First-principles data

According to r2SCAN+rVV10, Hg₂TeI (Ima2, no. 46) has an interband imaginary permittivity ε″ at 3 eV of 6.8 and an interband imaginary permittivity ε″ at 5 eV of 6.4.
At the r2SCAN level, intermetallic Ca₂AgGa₄Al₃ (P4̄m2, no. 115) shows a Ca-3d N(E_F) per eV per Ca atom of 0.21, an Ag-4d N(E_F) per eV per Ag atom of 0.062, a Ga-4s N(E_F) per eV per Ga atom of 0.043, a Ga-4p N(E_F) per eV per Ga atom of 0.25 and an Al-3p N(E_F) per eV per Al atom of 0.14.
At the r2SCAN with HSE06 band edges level, a Mg self-interstitial in Mg₃BN₃ (P4/mmm, no. 123) (at the defect's most favorable μ limit) (remark: further charges may be stable) shows a charge-state +2 formation energy (E_F at the VB maximum) of 2.37 eV.
According to r2SCAN, intermetallic Ca₂Rh₃Al₉ (Cmcm, no. 63) has an average volume per atom of 16.9 Å³/atom.
According to PBEsol, Al2BAs3 (P3m1) (+1% uniaxial strain along [0001]) has a total energy per atom referenced to zero strain of 1.040 meV per atom and a uniaxial stress (tension positive) of 1.711 GPa.
At the r2SCAN+rVV10 level, β-GaSe (P6₃/mmc, no. 194) shows a gallium electric field gradient (V_zz) of -8.46 ×10²¹ V/m², an EFG asymmetry parameter η at the Ga site of 0.00, an absolute value of the nuclear quadrupole coupling constant of gallium of 35.0 MHz, a highest Ga NQR frequency of 17.5 MHz, a selenium electric field gradient (V_zz) of -10.1 ×10²¹ V/m² and an EFG asymmetry parameter η at the Se site of 0.00.
According to r2SCAN, CuYBaSeS₂ (Cmcm, no. 63) (remark: has imaginary modes) has a wavenumber of the most imaginary phonon mode of -25 1/cm, a highest lattice vibrational frequency of 291 1/cm and a highest longitudinal-optic mode frequency at the Brillouin zone centre of 291 1/cm.
According to r2SCAN+rVV10, the barium lead chloride Ba₃Pb₂Cl₁₀ (R3̄m, no. 166) has a Ba 5p PDOS per atom integrated over occupied states of 6.0, a DOS-weighted average of E − E_VBM over occupied Ba 5p states of -10.64 eV, a Pb 6s PDOS per atom integrated over occupied states of 2.0, a DOS-weighted average of E − E_VBM over occupied Pb 6s states of -5.67 eV, a Pb 6p PDOS per atom integrated over occupied states of 1.2 and a Cl 3p PDOS per atom integrated over occupied states of 5.7.
At the r2SCAN level, the lithium europium fluoride LiEuF₃ (Pm3̄m, no. 221) shows a saturation magnetic polarisation J_s of 1.46 T.
At the PBEsol level, a neutral Ga interstitial in Ga4BNP4 (Cm) (30-atom cell) (remark: doubtful) shows a computed widest gap in the density of states around E_F of 0.310 eV.
At the r2SCAN level, the yttrium copper sulfide Y₄CuS₃ (Cmmm, no. 65) shows a DOS at the Fermi level of 0.63 per eV per atom.
According to r2SCAN, a self-trapped electron polaron in magnesium zinc oxide Mg₂ZnO₃ (Cmc2₁, no. 36) (remark: no self-trapped carrier was found) has a polaron binding energy of 0.00 eV.
As measured, unstrained CaSiO3 (phase not stated) has a refractive index of 1.62. According to LDA, cubic CaSiO₃ perovskite (+4.5% biaxial strain parallel to (110), zero out-of-plane strain) has a lowest optical phonon frequency at Γ (imaginary shown as negative) of 128.4 1/cm, an average electronic part of the relative permittivity of 3.894 and a static refractive index n(0) averaged over directions of 1.973.
According to r2SCAN, the lanthanum iridium silicide LaIr₂Si₂ (P4/nmm, no. 129) has a plasma frequency along the a axis of 4.6 eV and a plasma frequency ω_p along c of 2.2 eV.
In experiments on FeSi (P213), the shear modulus is 116.5 GPa (ultrasonic interferometry with synchrotron X-rays), the Young's modulus is 310 GPa, the density is 6.1 g/cm³ and the bulk modulus is 176 GPa (B20, single crystal, single-crystal X-ray diffraction). According to r2SCAN, epsilon-FeSi has a shear modulus of 134 GPa, an E-modulus of 328 GPa, a ν of 0.22, a density ρ of 6.35 g cm⁻³, a hydrostatic bulk modulus of 197 GPa and a universal elastic anisotropy (A_U) of 0.01.
At the r2SCAN level, Mg₂LaGeSi (I4mm, no. 107) shows a R at λ = 450 nm of 47 %, a R at λ = 550 nm of 52 %, a R at λ = 633 nm of 51 % and a R at λ = 650 nm of 51 %.
According to r2SCAN, a disordered solid solution of TiZrS (Pnnm, no. 58) has an average volume per atom of 16.7 Å³/atom.
According to HSE06, a CuGa₂O₁₀Se₃(001) slab (Pmna, no. 53) (terminated by O over Se, from the bulk band edges) has a surface electron affinity (EA) of 3.73 eV.
According to r2SCAN, diffusion of interstitial Mn in lanthanum oxide La₂O₃ (P3̄m1, no. 164) (hexagonal, triply positive, unpaired electrons: 4) (remark: The lowest form's or the saddle's largest moves, in the smaller cell and then in HSE06, add up to over 0.8 Å, so HSE06's value is less sure) has a migration barrier within the (0 0 1) plane of 1.14 eV and an activation barrier for 3D migration (upper bound) of 2.19 eV.
At the LDA level, a neutral Si-on-Pd antisite in Pd₆Ba₂SiP (R3̄m, no. 166) (simulation box of 30 atoms) shows a N(E) within ~0.4 eV of E_F of 0.372 states/eV per atom.
At the r2SCAN level, the palladium gold phosphide Pd₇AuP₂ (I4/mmm, no. 139) shows an interband imaginary permittivity ε″ at 0.5 eV of 75, an interband imaginary permittivity ε″ at 0.75 eV of 44, an interband imaginary permittivity ε″ at 1 eV of 35, an interband imaginary permittivity ε″ at 1.25 eV of 25, an interband imaginary permittivity ε″ at 1.5 eV of 17 and an interband imaginary permittivity ε″ at 2 eV of 14.
At the HSE06 level, the thallium cadmium manganese chloride Tl₃CdMn₂Cl₉ (P3̄m1, no. 164) shows a computed bandgap energy of 4.24 eV.
According to HSE06, N on O's site next to N on O's site in anatase TiO2 (I41/amd) (remark: N_O–N_O(+8) has rearranged away from the named sites; N_O–N_O(+8) may not be converged; N_O–N_O(+6) may not be converged; a level of N_O–N_O may be missing) has a (+6/+8) CTL above the VBM of 0.80 eV and a (+6/+8) CTL below the CBM of 2.84 eV.
At the r2SCAN level, intermetallic Mn₃FeNi₆ (Cm, no. 8) shows a computed bandgap energy of 0.00 eV.
According to r2SCAN, ZnTiN2 (I-42d) (at 600 K) has a phonon thermal conductivity (κ_ph) of 13 W/(m·K), a phonon thermal conductivity of the isotopically pure crystal of 13 W/(m·K), a phonon thermal conductivity κ_ph in grains of size 100 nm of 7.1 W/(m·K), a phonon thermal diffusivity D_ph of 4.0 mm²/s, a constant-volume heat capacity of 3.17 MJ/(m³ K) and a specific-heat-weighted anharmonic phonon linewidth in percent of frequency of 2.5.
According to r2SCAN with HSE06 band edges, a Cu-for-Mg substitution in potassium magnesium hydride K₂MgH₄ (I4/mmm, no. 139) (remark: further charges may be stable) has a number of unpaired electrons (q = +3) of 0.00, a number of unpaired electrons (q = +2) of 1, a number of unpaired electrons (q = +1) of 0.00, a number of unpaired electrons (q = 0) of 1 and a number of unpaired electrons (q = -1) of 0.00.
At the r2SCAN level, intermetallic Nb₅Cr₄Al (P4/mmm, no. 123) shows an elastic stiffness constant C11 of 302 GPa, an elastic stiffness constant C12 of 116 GPa, an elastic stiffness constant C13 of 135 GPa, an elastic stiffness constant C33 of 241 GPa, an elastic stiffness constant C44 of 37.5 GPa and an elastic stiffness constant C66 of 51.7 GPa.
According to r2SCAN, V6PtGa (Pm-3) has a plasma frequency ω_p of 2.54 eV, a root-mean-square Fermi velocity of 1.91 ×10⁵ m/s and a product of resistivity and mean free path of 16.6 ×10⁻¹⁶ Ω m².
According to HSE06, farringtonite Mg₃P₂O₈ has a computed bandgap energy of 7.16 eV.
At the r2SCAN+rVV10 level, the magnesium cadmium zinc sulfide MgCd₂ZnS₄ (I4̄, no. 82) shows a B_0 of 66 GPa.
At the r2SCAN level, intermetallic TiV₂Co₉ (P4/mmm, no. 123) shows a bare Drude plasma energy of 3.92 eV, a minimum Drude plasma frequency over polarization directions of 3.49 eV, a position of the lowest plasmon resonance of 12.03 eV, a solar absorptance of an opaque sample of 36 %, a VLT (10 nm film) of 10 % and a hyperbolic bandwidth of 0.00 eV.
At the r2SCAN+rVV10 level, monoclinic Pb₂KBr₅ shows a K 3p PDOS per atom integrated over occupied states of 6.0, a DOS-weighted average of E − E_VBM over occupied K 3p states of -12.40 eV, a Pb 6s PDOS per atom integrated over occupied states of 2.0, a DOS-weighted average of E − E_VBM over occupied Pb 6s states of -6.44 eV, a Pb 6p PDOS per atom integrated over occupied states of 1.4 and a Br 4p PDOS per atom integrated over occupied states of 5.5.